First-principles data

Compound, Symmetry, System, Functional, Remark, Result, measured
antifluorite sodium sulfide, -, (110) in-plane biaxial strain of +3%, MACE-MPA-0 (machine-learned potential), -, volume 24.7 Å³ per atom, unstrained Na2S (Fm-3m): volume = 23.39 Å³/atom (diffraction)
La2NBr2F, Ibam, -, r2SCAN, -, volumetric mass density 5.84 g/cc; E_hull (compound itself excluded from the hull) -60 meV atom⁻¹; E_coh 5.45 eV atom⁻¹, -
HgF3, "Cmmm, no. 65", -, r2SCAN, -, volumetric mass density 6.41 g/cc; E_hull (compound itself excluded from the hull) 33 meV atom⁻¹; E_coh 2.01 eV atom⁻¹; Fermi-level density of states 0.16 per eV per atom, -
TlScO2, Pmmn, -, r2SCAN, -, volume 16.7 Å³ per atom, -
radium carbonate, "R3m, no. 160", -, r2SCAN, -, net spin moment 0.00 μ_B/atom, -
VHfS4, "P2/m, no. 10", "freestanding sheet, 2-layer-thick film", PBE+D3(BJ), -, calculated band gap 0.00 eV, -
Ba2CuO2Cl, "R-3m, no. 166", uniaxial [0001] strain of +1%, PBEsol, -, lowest zone-centre optic mode frequency (negative when imaginary) 43.66 cm⁻¹; orientation-averaged phonon thermal conductivity at 300 K 3.013 W/mK; κph(300 K) perpendicular to the c axis 3.288 W/mK; c-axis phonon thermal conductivity κph at T = 300 K 2.461 W/mK; average lattice thermal conductivity of the isotopically pure crystal at 300 K 3.029 W/mK, -
LiBaAs, "P-6m2, no. 187", P = 1.5 GPa, PBEsol, -, length of lattice vector a 4.447 Å; c-axis lattice parameter 4.470 Å; volumetric mass density 4.755 g/cc; mean nearest-neighbour distance 2.846 Å; shortest As–neighbor distance in the first coordination shell 2.567 Å; first-shell As bond distance (max.) 2.567 Å, -
ordered Mg0.25Zn0.75Se, "Cm, no. 8", -, PBEsol, -, longitudinal acoustic velocity (polycrystalline average) 4.348 km s⁻¹; aggregate shear-wave velocity VS 2.190 km s⁻¹; elastic-constant Debye temperature TD 255.9 K, -
body-centered cubic potassium, -, P = 1 GPa, r2SCAN, -, volume 62.6 Å³ per atom, "K (Im-3m) at ambient pressure: volume = 71.77 Å³/atom (66 K, diffraction)"
tantalum oxynitride, "P213, no. 198", (2 0 1) surface plane, r2SCAN, perhaps lowered by a distortion, surface formation energy 1.01 J m-2, -
La3AgCd3Sn2, P-62m, (10-10) surface, r2SCAN, -, surface formation energy 0.95 J m-2, -
BiSb3Te6, -, "Cl_{Te} (site 2 of 6) in a sheet, site fraction 1/12", HSEsol, -, calculated largest energy gap near the Fermi level 0.766 eV; calculated E_gap (HOMO-LUMO) 0.000 eV, -
Zn16S15F, I-43m, -, r2SCAN, -, bulk elastic modulus 73 GPa, -
TaMo, "Pm-3m, no. 221", -, PBE, -, electronic DOS in a window of about ±0.2 eV centered on the Fermi energy 0.632 states/eV per atom; ⟨vF⟩ 7.493 10⁵ m/s; Voigt–Reuss–Hill shear modulus 78.98 GPa; Young's modulus (Voigt–Reuss–Hill average) 212.6 GPa; c11 380.1 GPa; c12 155.4 GPa, -
SrSnGeSe3S, "Cc, no. 9", -, G0W0 from r2SCAN (with r2SCAN's spin-orbit coupling added), -, "calculated direct bandgap Eg,dir (G0W0 with SOC) 2.31 eV; calculated ΔEg (direct minus fundamental, SOC-corrected G0W0) 0.08 eV", -
Ti2F7, "I4/mmm, no. 139", -, r2SCAN+U, -, enthalpy of formation -3.62 eV atom⁻¹, -
ZrWN2, "P-6m2, no. 187", "Vac_{N}^0 (next to 3 W and 2 Zr), 32-atom simulation cell", BLYP, -, electronic DOS in a window of about ±0.4 eV centered on the Fermi energy 0.406 states/eV per atom, -
Na2Tl2SiSe4, "P21, no. 4", -, r2SCAN+rVV10, -, volume 27.4 Å³ per atom, -
TlVF3, "Pm-3m, no. 221", -, r2SCAN+rVV10, -, volume 14.3 Å³ per atom, -
La3YO6, "P3m1, no. 156", "Vac_{O}^0 (site 6 of 6), 30-atom simulation cell", PBEsol, -, calculated largest energy gap near the Fermi level 2.889 eV; calculated E_gap (HOMO-LUMO) 0.539 eV, -
antifluorite rubidium telluride, -, uniaxial [001] strain of -3%, r2SCAN, -, volumetric mass density 3.203 g/cc; mean nearest-neighbour distance 3.692 Å; shortest Rb–neighbor distance in the first coordination shell 3.692 Å; first-shell Rb bond distance (max.) 3.692 Å; mean ε_trans 0.908 %, unstrained Rb2Te (phase not stated): density = 3.62 g/cm³ (pycnometric)
Mn3In2O8, C2, -, PBE, -, volume 11.6 Å³ per atom, -
Rb2HgSnSe4, "I-42m, no. 121", -, "r2SCAN, of the electrons alone, at long wavelengths", -, refractive index n 2.326; optical birefringence 0.449, -